First-principles data

formula & space group & system & theory & remark & result & expt. \\
\hline
K3Ce3US8 & R-3m, rhombohedral & - & r²SCAN+rVV10 & - & electron mass m* in the basal (ab) plane 4.7 m₀ & - \\
Cu2MoO5 & C2/m, monoclinic & (10-1) surface, terminated by O over O, from the bulk band edges & HSE06 & - & surface ionization potential (IP) 7.91 eV & - \\
Bi4Te5S & R-3m & - & r²SCAN+rVV10 & - & net magnetization 0.00 Bohr magnetons per atom & - \\
BaGa12Ge4 & Im-3, cubic & - & r²SCAN & - & shortest Ga–Ga bond length 2.51 Å; distance between the nearest gallium and germanium atoms 2.61 Å; distance between the nearest barium and gallium atoms 3.47 Å & - \\
Ca2NiSn3 & Cm, monoclinic & - & r²SCAN & - & density of states at the Fermi energy including spin-orbit interaction 0.58 per eV per atom & - \\
TaNbV3Ge & P63mc, hexagonal & - & r²SCAN & - & bulk modulus B 194 GPa & - \\
amorphous hafnium-silicon-nitrogen-oxygen (18.2 at.% Hf, 18.2 at.% Si, 18.2 at.% N and 45.5 at.% O) & - & - & r²SCAN+rVV10 & a learned potential made the glass & harmonic specific heat at 100 K 0.136 kJ/(kg K); harmonic specific heat at 150 K 0.206 kJ/(kg K); harmonic specific heat at 200 K 0.264 kJ/(kg K); harmonic specific heat at 250 K 0.312 kJ/(kg K); harmonic specific heat at 300 K 0.350 kJ/(kg K); harmonic specific heat at 400 K 0.404 kJ/(kg K) & - \\
Sr3NiIrO6 & R-3c, rhombohedral & In on the Ni site (In_Ni), 1 in every 4 substituted & r²SCAN & doubtful & net spin magnetization integrated over the cell 8.931 μ_B & - \\
ScFBrI & R3m, rhombohedral & - & vdW-DF-C09 & - & lowest ω_opt(Γ) (< 0 if imaginary) 84.90 1/cm & - \\
NiRh4Pd & P4/mmm, tetragonal & - & r²SCAN & - & EFG Vzz (Ni) -3.30 ×10²¹ V/m²; asymmetry parameter η of the Ni EFG tensor 0.00; magnitude of e²qQ/h at the Ni site 12.9 MHz; highest Ni NQR frequency 6.47 MHz; EFG Vzz (Pd) 2.08 ×10²¹ V/m²; asymmetry parameter η of the Pd EFG tensor 0.00 & - \\
lanthanum copper oxysulfide & P4/nmm, tetragonal & - & evGW@r²SCAN & - & calculated band-gap energy 3.41 eV & band gap = 3.14 eV (tetragonal, direct) \\
Hf2SnTe3H6 & Cm & - & r²SCAN & - & calculated band-gap energy 0.00 eV & - \\
La2Cu(SeO3)4 & P21/c & - & r²SCAN & - & ΔHf -1.74 eV/atom & - \\
Ba2BiAlTe5 & Cmc21, orthorhombic & - & r²SCAN+rVV10 & - & K/G 2.14; longitudinal sound velocity 3.01 km s⁻¹; transverse sound velocity 1.61 km s⁻¹; vm 1.80 km s⁻¹; T_Debye 163 K; κL,min 0.32 W/m·K & - \\
cubic barium metastannate & - & - & r²SCAN & - & electron effective mass 0.20 m₀ & BaSnO3 (cubic perovskite, Pm-3m): electron mass = 0.36 m_e (film, 7.6e+20 carriers per cm³, heavily n-type doped, nonparabolic band) \\
Cd2LaAuTe4 & P2/m, monoclinic & - & PET-OMat-S (machine-learned potential) & - & volume per atom 30.5 Å³ per atom & - \\
SiO2 & C2 & - & LDA & - & volume per atom 13.4 Å³ per atom & SiO2 (P3121): volume = 12.62 Å³/atom (diffraction) \\
ZrAt2Br & Cmcm, orthorhombic & - & r²SCAN+rVV10 & - & electronic density of states at the Fermi level N(EF) 0.25 per eV per atom & - \\
Sc2Zn3Ga & Pmm2, orthorhombic & - & r²SCAN & - & plasma frequency 4.93 eV; rms electron group velocity at EF 5.65 ×10⁵ m/s; ρ0λ product 12.0 ×10⁻¹⁶ Ω m²; smallest intraband plasma frequency 3.88 eV; ωp,max 6.20 eV; figure of merit ρλ along the optimal transport axis 8.39 ×10⁻¹⁶ Ω m² & - \\
SrRhZn2Ga & P4/mmm, tetragonal & - & r²SCAN & - & unscreened free-carrier plasma energy ħω_p 3.22 eV; lowest principal unscreened plasma frequency 3.06 eV; energy of the lowest plasmon mode 12.42 eV; absorptance averaged over the solar spectrum in the opaque limit 58 %; luminous transmittance of a 10 nm thick film 33 %; hyperbolic spectral bandwidth Δ(ħω) 0.00 eV & - \\
Na2AcPuO6 & P21/c & - & r²SCAN & - & volume per atom 14.9 Å³ per atom & - \\
ScMgIrPt & P4mm, tetragonal & - & r²SCAN & - & real part of the dielectric function at 633 nm -12; ε2 at 633 nm 17 & - \\
Ag3Sn2Si3P6 & I-43m, cubic & O on the P site (O_P), defect formation energy minimized over growth conditions & r²SCAN with HSE06 band edges & - & energy of formation for net charge -1 with the electron chemical potential at the VBM 2.54 eV & - \\
VPd9Au2 & P4/mmm, tetragonal & - & r²SCAN & - & logarithmic volume derivative of the magnetic moment 2.36; hydrostatic bulk modulus 178 GPa & - \\
In2Tl2Al3P7 & R3m, rhombohedral & - & SevenNet-0 (machine-learned potential) & - & ΔHf -0.24 eV/atom & - \\
La2TiO5(001) [Pnma] with a Ga(001) [Cmce] overlayer & - & - & r²SCAN+rVV10 & this method failed a lab check: work of separation & work of separation 1.04 J m-2 & - \\
Sc6Zn23Si & Fm-3m, cubic & - & r²SCAN & metallic, and in good metals electrons carry most of the heat & K/G 1.96; longitudinal sound velocity 4.97 km s⁻¹; transverse sound velocity 2.74 km s⁻¹; vm 3.05 km s⁻¹; T_Debye 364 K; κL,min 0.93 W/m·K & - \\
2D heterostructure GeI2/PtSTe & - & - & r²SCAN+rVV10 with HSE06 band edges & this method failed a lab check: barrier for holes & VBO (PtSTe − GeI2) 1.28 eV & - \\
CrTi2Te4 & C2/m, monoclinic & - & HSE06 & - & calculated band-gap energy 0.00 eV & - \\
molybdic anhydride & P63/m, hexagonal & Ta on the Mo site (Ta_Mo) & r²SCAN with HSE06 band edges & - & number of unpaired electrons (q = +2) 1; number of unpaired electrons (q = +1) 0.00; number of unpaired electrons (q = 0) 1; number of unpaired electrons (q = -1) 0.00 & - \\
BiSb3Te3S3 & Cm, monoclinic & - & r²SCAN+rVV10 shifted to the HSE06 gap & - & calculated onset–gap separation (E_onset − E_gap) 0.53 eV; direct absorption onset at α = 10 μm⁻¹ 1.50 eV; α at 589 nm (direct transitions only) 51 per μm; η_max of an ideal 0.5 μm thick solar cell (direct transitions only) 12.6 % & - \\
dialuminum trisulfide & R-3c, rhombohedral & at 600 kelvin & r²SCAN & - & median mean free path of heat-carrying phonons 9.2 nm; median speed of heat-carrying phonons 3.9 km s⁻¹; median phonon lifetime (heat-carrying modes) 2.1 ps & - \\